{"formula": "Ag2SiSe3", "sg": "Cmc2_1, orthorhombic", "xc": "r²SCAN+rVV10 and r²SCAN", "maximum longitudinal piezoelectric stress coefficient [C/m²]": 0.25, "effective d_33 along the optimum direction [pC/N]": 7.3, "largest piezoelectric shear constant d [pC/N]": 16.8, "maximum longitudinal piezoelectric voltage coefficient g_33* [mV m/N]": 75.5, "maximum thickness-mode electromechanical coupling coefficient k_t² [%]": 1.1, "highest electromechanical coupling k² in the thickness-shear mode [%]": 3.2}
{"formula": "LaAuSb2", "sg": "P4/nmm, tetragonal", "xc": "HSE06 + SOC", "Seebeck coefficient along c at zero doping and T = 600 K [μV/K]": 36, "Seebeck coefficient along c at zero doping and T = 900 K [μV/K]": 55}
{"formula": "K2LiVSe4", "sg": "Fddd", "xc": "r²SCAN + SOC", "valence-band spin splitting [meV]": 0.00, "valence-band spin-splitting coefficient α [eV Å]": 0.00, "spin-orbit-induced spin splitting in the conduction band [meV]": 0.00, "conduction-band spin-splitting constant α [eV Å]": 0.00}
{"formula": "RaNi2S4", "sg": "P21/m", "xc": "DFT-r2SCAN", "⟨q_Bader⟩(Ra) [e]": 1.53, "⟨q_Bader⟩(Ni) [e]": 0.52, "⟨q_Bader⟩(S) [e]": -0.64}
{"formula": "KLaSiS4", "sg": "P2_1, monoclinic", "xc": "r²SCAN+rVV10 and r²SCAN", "maximum longitudinal piezoelectric stress coefficient [C/m²]": 1.21, "effective d_33 along the optimum direction [pC/N]": 24.9, "largest piezoelectric shear constant d [pC/N]": 25.3, "hydrostatic piezoelectric strain coefficient (magnitude) [pC/N]": 18.7, "maximum longitudinal piezoelectric voltage coefficient g_33* [mV m/N]": 139, "maximum thickness-mode electromechanical coupling coefficient k_t² [%]": 16.0}
{"formula": "La5Cu3", "sg": "P4/mmm", "xc": "DFT-r2SCAN", "minimum La–Cu interatomic distance [Å]": 3.11}
{"formula": "Sr2Cu2ZnO2S2", "sg": "I4/mmm, tetragonal", "case": "(116) surface plane", "xc": "DFT-r2SCAN", "surface energy per unit area [J m⁻²]": 0.78}
{"formula": "Ca2La", "sg": "Cmcm, orthorhombic", "xc": "DFT-r2SCAN", "total magnetic moment per atom [Bohr magnetons per atom]": 0.30}
{"formula": "L12 triiron aluminide", "sg": "Pm-3m, cubic", "xc": "DFT-r2SCAN", "⟨q_Bader⟩(Fe) [e]": -0.46, "⟨q_Bader⟩(Al) [e]": 1.38}
{"formula": "TaV3Ga2", "sg": "C2/m", "xc": "DFT-r2SCAN", "CIELAB lightness L*": 78, "CIE a*": 0.00, "CIELAB b*": 1, "CIELAB chroma": 1}
{"formula": "Rb4AgZn3F12", "sg": "Im-3m, cubic", "xc": "DFT-r2SCAN", "asymmetry parameter η of the Zn EFG tensor": 0.00, "absolute value of eQV_zz/h at the zinc nucleus [MHz]": 7.41, "position of the highest-frequency peak in the zinc NQR spectrum [MHz]": 2.22}
{"formula": "NiAg2Zn5", "sg": "I4/mmm", "xc": "DFT-r2SCAN", "spectral reflectance R(λ) at 450 nm [%]": 60, "spectral reflectance R(λ) at 550 nm [%]": 57, "spectral reflectance R(λ) at 633 nm [%]": 57, "spectral reflectance R(λ) at 650 nm [%]": 58}
{"formula": "Sm3RuO7", "sg": "Amm2", "case": "at 300 K", "xc": "DFT-r2SCAN", "frequency at 50% cumulative lattice thermal conductivity [1/cm]": 44, "frequency at 90% cumulative lattice thermal conductivity [1/cm]": 236}
{"formula": "SrCu2P4", "sg": "Fddd, orthorhombic", "xc": "DFT-r2SCAN", "CIELAB lightness L*": 71, "CIE a*": -3, "CIELAB b*": 0.00, "CIELAB chroma": 3}
{"formula": "PaPuSe4", "sg": "P4/mmm, tetragonal", "xc": "r²SCAN+rVV10", "calculated SOC-corrected band gap [eV]": 0.00}
{"formula": "SrAgAs", "sg": "P63/mmc", "xc": "DFT-r2SCAN", "α_a (300 K) [ppm/K]": 14.0, "b-axis CTE at 300 K [ppm/K]": 14.0, "c-axis CTE at 300 K [ppm/K]": 18.9}
{"formula": "LaMgAg4Zn2", "sg": "R-3m, rhombohedral", "xc": "DFT-r2SCAN", "compression modulus [GPa]": 72}
{"formula": "Cr2MnCo", "sg": "P4mm, tetragonal", "xc": "DFT-r2SCAN", "μ_0M_s [T]": 0.96, "degree of spin polarisation at the Fermi energy [%]": 76}
{"formula": "ordered Cd0.5Mg0.5S0.5Se0.5", "sg": "Pmn2_1, orthorhombic", "xc": "DFT-r2SCAN", "density ρ [g cm⁻³]": 3.994, "average nearest-neighbor distance [Å]": 2.501, "lattice parameter along the a axis [Å]": 4.197, "unit-cell edge length b [Å]": 7.218, "unit-cell edge length c [Å]": 6.801, "average distance from Mg to its 4 nearest neighbors [Å]": 2.535}
{"formula": "GePO3F", "sg": "P2_1/c, monoclinic", "xc": "DFT-HSE06", "calculated band gap [eV]": 5.41}
{"formula": "Al3CoC3", "sg": "R-3m, rhombohedral", "case": "random mixed crystal", "xc": "DFT-r2SCAN", "formation energy from the elements [eV per atom]": 0.11}
{"formula": "Y3Mg3IrCuGa", "sg": "P-6", "xc": "DFT-r2SCAN", "stiffness matrix element C11 [GPa]": 99.4, "stiffness matrix element C12 [GPa]": 42.5, "stiffness matrix element C13 [GPa]": 61.3, "stiffness matrix element C33 [GPa]": 102, "stiffness matrix element C44 [GPa]": 48.7}
{"formula": "TiS3 (10-1) [P2_1/m]/ThNiSn (110) [F-43m] heterojunction", "xc": "r²SCAN+rVV10 with HSE06 band edges", "valence band offset (film relative to the substrate) [eV]": -0.59, "conduction band offset (film relative to the substrate) [eV]": 0.27}
{"formula": "YNbO4 (010) [C2/c]/B4C (010) [Cm] heterojunction", "xc": "r²SCAN+rVV10 with HSE06 band edges", "valence band offset (film relative to the substrate) [eV]": -2.79, "conduction band offset (film relative to the substrate) [eV]": -1.39}
{"formula": "CsFe(SO4)2", "sg": "P-3m1, trigonal", "xc": "r²SCAN+U", "minimum S–O interatomic distance [Å]": 1.45, "minimum Fe–O interatomic distance [Å]": 1.99, "minimum Cs–O interatomic distance [Å]": 3.18}
{"formula": "Zr8Cu3Ag", "sg": "P4/mmm, tetragonal", "xc": "DFT-r2SCAN", "principal EFG component V_zz at the Ag site [×10²¹ V/m²]": -4.45, "asymmetry parameter η of the Ag EFG tensor": 0.00}
{"formula": "Ag5(PO4)Te", "sg": "P4/nmm, tetragonal", "case": "free carriers (electrons)", "xc": "r²SCAN + SOC", "remark": "The undoped crystal's own electrons and holes change the coefficient by 10 μV/K or more up to 10¹⁸ per cm³ at 900 K, and the second set's often at heavier doping and lower temperature too. Those values hang on the gap, and on giving electrons and holes the same relaxation time. r2SCAN usually makes a gap too narrow. HSE06 gives these bands a gap of 1.37 eV", "thermoelectric power at 900 K and a carrier density of 1e+18 cm⁻³ [μV/K]": -249, "thermoelectric power at 900 K and a carrier density of 1e+19 cm⁻³ [μV/K]": -293, "thermoelectric power at 900 K and a carrier density of 1e+20 cm⁻³ [μV/K]": -132}
{"formula": "copper thiophosphate", "sg": "I-42m, tetragonal", "xc": "DFT-HSE06", "V/N [Å³ per atom]": 17.6, "lab value": "Cu3PS4 (Pmn21): volume 17.52 Å³/atom (diffraction)"}
{"formula": "bismuth silicon oxide", "sg": "I23, cubic", "case": "at the r²SCAN equilibrium geometry", "xc": "QSGW with the vertex", "calculated band gap [eV]": 4.50, "lab value": "band gap 3.25 eV (298 K)"}
{"formula": "Cs2LaYSe4", "sg": "P-3m1", "xc": "r²SCAN+rVV10 shifted to the HSE06 gap", "static refractive index n(0)": 2.25, "electronic dielectric constant": 5.07, "589 nm refractive index": 2.39, "Δn(λ → ∞)": 0.070, "589 nm birefringence": 0.095, "constringence": 11}
{"formula": "chalcopyrite cadmium germanium phosphide", "xc": "r²SCAN+rVV10", "density ρ [g cm⁻³]": 4.62, "signed distance to the hull of all other phases (positive above) [meV atom⁻¹]": -23, "cohesive energy (E_coh) [eV per atom]": 3.28, "lab value": "density 4.626 g/cm³ (chalcopyrite, single crystal, directly measured density)"}
{"formula": "LaRu2RhGa4", "sg": "R-3m, rhombohedral", "xc": "DFT-r2SCAN", "ρλ along the worst axis [×10⁻¹⁶ Ω m²]": 31.9}